Calculated properties

According to r2SCAN+rVV10, Cs2NaAmBr6 [Fm-3m] has an effective valence band density of states (300 K) of 4.9e+20 cm^-3, an energy offset ΔE to the next same-spin valence band of 0.00 eV and an absolute VBM↑–VBM↓ separation of 0.99 eV.

At the r²SCAN level, SiGe(110) covered by CuS<sub>2</sub> shows an interface energy E<sub>int</sub> of -0.26 J/m^2.

According to r2SCAN+SOC, orthorhombic CuLaBaTeS<sub>2</sub> [Cmcm, #63] (remark: The undoped crystal's own electrons and holes change the coefficient by 10 μV/K or more up to 10¹⁸ per cm³ at 900 K, and the second set's often at heavier doping and lower temperature too. Those values hang on the gap, and on giving electrons and holes the same relaxation time. r2SCAN usually makes a gap too narrow. HSE06 gives these bands a gap of 1.60 eV) has an intrinsic conductivity per unit relaxation time (σ/τ) at T = 600 K of 6.6e-05 ×10¹⁸ per Ω m s and an intrinsic conductivity per unit relaxation time (σ/τ) at T = 900 K of 0.0052 ×10¹⁸ per Ω m s.

At the r²SCAN level, hexagonal CuHf<sub>6</sub>As<sub>2</sub> [P-62m, #189] (remark: metallic, and in good metals electrons carry most of the heat) shows a B/G of 1.80, a speed of longitudinal sound waves of 4.43 km s⁻¹, a v<sub>t</sub> of 2.50 km s⁻¹, a mean sound velocity v<sub>m</sub> of 2.78 km s⁻¹, a Debye temperature θ<sub>D</sub> of 311 K and a minimum lattice thermal conductivity of 0.74 W/m-K.

Experiment gives WTe2 (6-layer polytype, Pmn21) a band gap of 0.03 eV (film, doped, 2 layers, 10 K, ARPES). At the LDA level, 2H-tungsten telluride [P6<sub>3</sub>/mmc, #194] shows a calculated band gap of 0.74 eV.

At the HSE06 level, monoclinic ZrCaSi<sub>2</sub>O<sub>7</sub> [C2, #5] shows a calculated band gap of 6.59 eV.

At the PET-OMat-S (machine-learned potential) level, Ti6Nb3NiPd2 [Cmmm] (+3.38% shear strain between [100] and [001]) (remark: without LO-TO splitting) shows a highest Γ-point phonon frequency of 253 cm-1.

At the r2SCAN+SOC level, monoclinic CsC<sub>2</sub>N<sub>5</sub> [C2/c, #15] shows a r2SCAN gap with SOC of 4.69 eV.

At the r2SCAN+rVV10 with HSE06 band edges level, P-62m Pd2Si(11-21) on P42/mnm SnO2(101) (remark: this method failed a lab check: a barrier's change between two metals on one substrate) shows an n-type SBH of 0.03 eV and a p-type SBH of 2.82 eV.

According to r2SCAN+rVV10, monoclinic AuBa<sub>6</sub>N<sub>3</sub> [P2<sub>1</sub>/m, #11] has a calculated band gap of 0.00 eV.

At the r²SCAN level, InCrSeF2 [P4/mmm] shows an In 5s partial density of states at the Fermi level per eV per In atom of 0.27, an In 5p partial density of states at the Fermi level per eV per In atom of 0.11, a Cr 3d partial density of states at the Fermi level per eV per Cr atom of 0.60, a Se 4p partial density of states at the Fermi level per eV per Se atom of 0.35 and a F 2p partial density of states at the Fermi level per eV per F atom of 0.016.

At the HSE06 level, the (001) surface of Hf2CrN3 [Immm] (13.8 Å film) (remark: doubtful: it includes the strain energy of another functional's geometry) shows a surface energy per unit area of 2.84 J/m^2.

When PbCO3 (Pnma) is measured, the volume is 13.50 Å³/atom (diffraction). At the r2SCAN+rVV10 level, cerussite (PbCO3) [Pnma] shows an average volume per atom of 13.2 Å^3/atom.

According to r²SCAN, orthorhombic AuPtY<sub>2</sub> [Pmc2<sub>1</sub>, #26] has an average Bader volume of Y of 15.7 Å³, an average Bader volume of Pt of 30.7 Å³ and an average Bader volume of Au of 29.7 Å³.

At the PBEsol level, triclinic GaLuRb<sub>2</sub>Br<sub>3</sub>Cl<sub>3</sub> [P1, #1] shows a crystal density of 3.885 g cm⁻³, a mean nearest-neighbour distance of 2.789 Å, an a-axis lattice constant of 7.381 Å, a lattice parameter b of 7.686 Å, a unit cell dimension c of 7.780 Å and a mean bond length at the Br site for 2-fold coordination of 2.877 Å.

According to r2SCAN+rVV10, orthorhombic ZrLi<sub>2</sub>Rb<sub>2</sub>Te<sub>4</sub> [C222, #21] has a B/G of 1.72, a speed of longitudinal sound waves of 2.62 km s⁻¹, a v<sub>t</sub> of 1.50 km s⁻¹, a mean sound velocity v<sub>m</sub> of 1.66 km s⁻¹, a Debye temperature θ<sub>D</sub> of 151 K and a minimum lattice thermal conductivity of 0.29 W/m-K.

At the r²SCAN level, tin-119 Mössbauer spectra of tetragonal Sn<sub>6</sub>Mn<sub>4</sub>La [I-42m, #121] shows a mean isomer shift δ with respect to CaSnO<sub>3</sub> or SnO<sub>2</sub> of 2.14 mm/s.

According to r2SCAN+U, triclinic copper(II) tungstate [P-1, #2] (remark: Some of its fitted couplings may be false, so none of these values can be relied on) has an average spin moment per Cu atom including induced moments of 1 Bohr magnetons.

At the r²SCAN level, ScTiCuGa [F-43m] shows an average Bader volume of Sc of 11.1 Å³, an average Bader volume of Ti of 12.9 Å³, an average Bader volume of Cu of 19.0 Å³ and an average Bader volume of Ga of 23.0 Å³.

According to HSE06, the Al 2p3/2 core level of SrAl12O19 [P63/mmc] has an E<sub>B</sub> measured from E<sub>VBM</sub> of 71.51 eV.

At the HSE06 level, C on N's site next to a vacancy of Ga in wurtzite GaN [P63mc] (remark: C_N–v_Ga can rearrange into a lower defect) shows a pairing energy for (C<sub>N</sub>-V<sub>Ga</sub>)<sup>3-</sup> formed from C<sub>N</sub><sup>1-</sup> + V<sub>Ga</sub><sup>2-</sup> (positive = bound) of -0.27 eV.

At the r2SCAN with HSE06 band edges level, Bi on In's site in Bi3InMo2O12 [C2/c] (remark: further charges may be stable) shows a PL FWHM (300 K, electron capture, initial charge +2) of 0.65 eV.

At the r²SCAN level, tetragonal Al<sub>2</sub>Zn<sub>9</sub>Ca [I4<sub>1</sub>/amd, #141] shows a worst-axis ρ<sub>0λ</sub> of 22.2 ×10⁻¹⁶ Ω m².

According to r²SCAN, MnFeGe [P-62m] has a Mn 3d partial density of states at the Fermi level per eV per Mn atom of 0.26, a Fe 3d partial density of states at the Fermi level per eV per Fe atom of 1.31, a Ge 4s partial density of states at the Fermi level per eV per Ge atom of 0.019 and a Ge 4p partial density of states at the Fermi level per eV per Ge atom of 0.15.

According to r2SCAN+DMFT at 600 K with a fixed double counting, Mo5B6 [Cmmm] has a relative DMFT spectral weight of the magnetic ions at the poorer gap edge (taken as 0 for no gap or a gap set by a wide band) of 0.00 %.

At the r²SCAN level, monoclinic ZnAgZr [C2/m, #12] shows a hyperbolic bandwidth of 0.00 eV and an average interband ε₂ between 800 and 2500 nm of 35.

At the r²SCAN level, hexagonal In<sub>3</sub>RhNi<sub>2</sub>Mg<sub>3</sub> [P-62m, #189] shows a lightness (L*) of 76, an a* value of 4, a colour coordinate b* of 1 and a CIELAB chroma C* of 4.

At the r2SCAN+rVV10 with HSE06 band edges level, interstitial H in InGaAlSb3 [Imm2] shows a 0–0 transition energy for hole capture starting from charge state 0 of 0.75 eV, a reorganization energy for hole capture by the q = 0 defect of 0.31 eV, an average vibrational quantum for hole capture by a center of charge 0 of 141 meV and a classical hole capture barrier from the configuration coordinate diagram (initial charge 0) of 0.16 eV.

According to r2SCAN+rVV10, tetragonal SnYTe [P4/nmm, #129] has an unscreened plasma energy of the conduction electrons of 4.86 eV, a minimum Drude plasma frequency over polarization directions of 1.84 eV, a lowest plasmon frequency of 15.41 eV, a solar-weighted absorptance of an optically thick sample of 50 % and a hyperbolic bandwidth of 0.30 eV.

At the r2SCAN+SOC level, hole-type charge carriers in lüneburgite (Mg<sub>3</sub>[BPO<sub>4</sub>(OH)<sub>3</sub>]<sub>2</sub>·6H<sub>2</sub>O) (remark: The holes are so heavy that they may hop rather than move in bands, which the calculation assumes) shows a maximum power factor divided by relaxation time at room temperature of 3.8 ×10¹⁰ W/(m K² s), a maximum power factor divided by relaxation time at 600 K of 3.7 ×10¹⁰ W/(m K² s) and a maximum power factor divided by relaxation time at 900 K of 3.8 ×10¹⁰ W/(m K² s).

At the r²SCAN level, orthorhombic AlZnRh<sub>2</sub>Ca<sub>2</sub> [Ibam, #72] shows an interband part of Im ε(ω) at a photon energy of 3 eV of 8.9 and an interband part of Im ε(ω) at a photon energy of 5 eV of 3.3.

At the r²SCAN level, tetragonal lead iron tantalate(100) surface [I4/m, #87] (8.4 Å thick) (remark: not the ground state) shows a valence band maximum below the vacuum level of 5.55 eV.